TiS₃ (P2₁/m), F on the S site (FS), reduced coordinates (0.74, 0.25, 0.45), position 2e by r²SCAN+rVV10 with HSE06 band edges (remark: further charges may be stable) => (+1/0) defect level above the top of the valence band 1.00 eV, donor ionization energy (+1/0) 0.08 eV
Cs2BaSrBr6 (P21/c) by PBEsol ΔSCF, scaled to measurement => estimated energy of the first Ce³⁺ 4f–5d absorption band 3.73 eV